Calculated properties

Within r2SCAN + SOC, TlLa(SO4)2 (R-3m) is found to have a VB spin splitting of 0.00 meV, a valence-band linear Rashba/Dresselhaus spin-splitting coefficient of 0.00 eV Å, a spin-splitting energy ΔE (CB) of 0.00 meV and a spin-splitting coefficient αCB of 0.00 eV Å.
CaAlPO (Pmc21) was studied in hybrid DFT (HSE06), where its calculated direct gap Eg^dir equals 3.21 eV and its calculated E_gap with SO coupling equals 2.93 eV.
Within r2SCAN+rVV10, monoclinic C₁₃H₁₄FNO₇S (#4) is found to have an energy separation between the two highest valence bands of 0.00 eV.
Within hybrid DFT (HSE06), Hf2PdIr (Fm-3m) (on the lattice of Hf2MnIr) is found to have an electronic DOS in a window of about ±0.2 eV centered on the Fermi energy of 0.523 states/eV per atom.
Within DFT (r2SCAN), the hexagonal intermetallic YPt₂In(0001) surface (#194) (terminated by a half layer of In over Pt) is found to have an outward relaxation of surface In atoms relative to the slab center of 0.06 angstrom.
Within DFT (PBEsol), trigonal MoSe₂Te₂V (#156) (remark: doubtful: it includes the strain energy of another functional's geometry) is found to have a formation energy from the elements of -0.44 eV per atom.
Within DFT (PBEsol), hexagonal iridium monosilicide (#194) is found to have a Debye temperature from elastic constants of 346.2 K.
monoclinic intermetallic CoCu₅ (#10) was studied in EAM (force field), where its bulk modulus K equals 134 GPa.
herbertsmithite (Cl₂Cu₃H₆O₆Zn) was studied in DFT (r2SCAN), where its volume per atom equals 10.5 Å3/atom. Experiment gives it a volume of 10.54 Å³/atom (diffraction).
Within r2SCAN+rVV10, a Ga(C) center in dolomite-type C₂MgO₆Sr (1 in every 8 substituted) is found to have a net magnetic moment of the simulation cell (spin only) of 1 Bohr magnetons and a largest local spin magnetic moment μ_spin of 0.171 Bohr magnetons.
CaMg5As4 (P-3m1) was studied in hybrid DFT (HSE06), where its calculated band gap equals 1.67 eV.
Within DFT (r2SCAN), Mn3Ni (Fm-3m) is found to have a Mn 3d partial density of states at the Fermi level per eV per Mn atom of 0.48 and a Ni 3d partial density of states at the Fermi level per eV per Ni atom of 0.54.